DFT results

Q: What does r²SCAN+rVV10 give for BaAu2SnS4 [C2221]?
A: The bulk modulus K is 38 GPa.

Q: What does HSE06 give for α-PbF2?
A: The calculated direct gap Eg^dir is 5.78 eV and the calculated Eg (with SOC) is 5.11 eV.
Experimentally, PbF2 (cubic, Fm-3m) has a band gap of 5.0 eV. Experimentally, PbF2 (phase not stated) has a band gap of 5.8 eV (300 K).

Q: What does r²SCAN give for Mg2Mn4As3 [P4/nmm]?
A: The D_calc is 5.37 g cm⁻³, the decomposition energy (negative if stable) is 50 meV atom⁻¹, the cohesive energy is 3.22 eV per atom and the DOS at EF is 0.29 per eV per atom.

Q: What does RPBE give for cubic CaF2?
A: The calculated direct gap Eg,dir is 7.449 eV.
When it is measured, the smallest direct gap is 12.1 eV (far-UV reflectance).

Task: estimate the r²SCAN result for Fe4CoIr3 [Im-3m].
Answer: D_calc 13.52 g cm⁻³, decomposition energy (negative if stable) 40 meV atom⁻¹, cohesive energy 5.76 eV per atom and DOS at EF 0.80 per eV per atom

Q: What does PET-OMAD-S (machine-learned potential) give for NaCl-type LiBr?
A: The atomic volume is 19.8 Å³/atom.
Experiment gives it a volume of 20.81 Å³/atom (diffraction).

Task: estimate the r²SCAN result for Ni3Al2 [P4/mmm].
Answer: calculated VBM–CBM gap 0.00 eV

Q: What does PBE give for Li2SrSi2 [I4/mmm]?
A: The formation energy per atom is -0.32 eV per atom.

Task: estimate the r²SCAN result for SrSc2ThO6 [Pmn21].
Answer: D_calc 6.35 g cm⁻³ and cohesive energy 7.06 eV per atom

Q: What does r²SCAN give for BiGa(BO3)2 [R-3]?
A: The net magnetic moment μ is 0.00 Bohr magnetons per atom.

Task: estimate the PBEsol+DMFT at 600 K with a fixed double counting result for MgCoNi6H2 [Fm-3m] (double counting: fixed, kelvin: 600).
Answer: magnetic-ion share of the DMFT DOS at the gap edge where that share is smaller (0 if gapless or if a wide band sets the gap) 0.0 %

Task: estimate the r²SCAN+rVV10 result for RbRh2Bi2 [I4/mmm].
Answer: net magnetic moment μ 0.00 Bohr magnetons per atom

Task: estimate the PBEsol result for Na5Pt2H6Cl [I-4m2].
Answer: formation energy per atom -0.54 eV per atom

Task: estimate the r²SCAN+rVV10 result for BaMnSn [P4/nmm].
Answer: atomic volume 30.6 Å³/atom

Q: What does r²SCAN give for Pr3Al4Si6 (0001) [P-3m1]?
A: The surface energy is 0.86 J/m².

Task: estimate the r²SCAN result for HfZrCSi [P4/mmm].
Answer: D(E) averaged from about 0.2 eV below to about 0.2 eV above EF 0.154 states/eV per atom, ⟨vF⟩ 4.994 10⁵ m/s, G_VRH 98.59 GPa, modulus of elasticity (Hill average) 244.5 GPa, elastic stiffness constant C11 287.9 GPa and elastic stiffness constant C12 124.1 GPa

Task: estimate the PBEsol result for NbC [P63/mmc].
Answer: calculated VBM–CBM gap 0.00 eV
Measurements on NbC (phase not stated) find a band gap of 0 eV (a metal, no gap).

Q: What does PBEsol give for δ2-MoN (ε_[1-100] = -1.5%, uniaxial)?
A: The D(E) averaged from about 0.2 eV below to about 0.2 eV above EF is 0.484 states/eV per atom and the ⟨vF⟩ is 6.776 10⁵ m/s.

Q: What does r²SCAN, from the optical spectrum give for Pt3In4 [P4/mmm]?
A: The Drude plasma frequency is 6.91 eV.

Q: What does PBE give for 1T-PdTe2 ((0001) plane strained biaxially by +2.4%, remaining dimensions unchanged)?
A: The frequency of the lowest Γ-point optical mode (negative values denote imaginary frequencies) is 73.36 cm-1.

Q: What does r²SCAN+rVV10 give for Sc2InN3 [I4/mmm] (-0.75% isotropic strain within the (001) plane)?
A: The me* is 0.32 m_0.

Q: What does PBE give for CuSnZn2O4 [C2/m] (+0.75% isotropic strain within the (001) plane)?
A: The calculated VBM–CBM gap is 0.00 eV.

Q: What does r²SCAN give for HoNi2P2 [I4/mmm] (remark: 4f levels left out)?
A: The calculated VBM–CBM gap is 0.00 eV.

Q: What does r²SCAN+rVV10 give for Mg(ClO2)2 [Ccce]?
A: The atomic volume is 12.8 Å³/atom.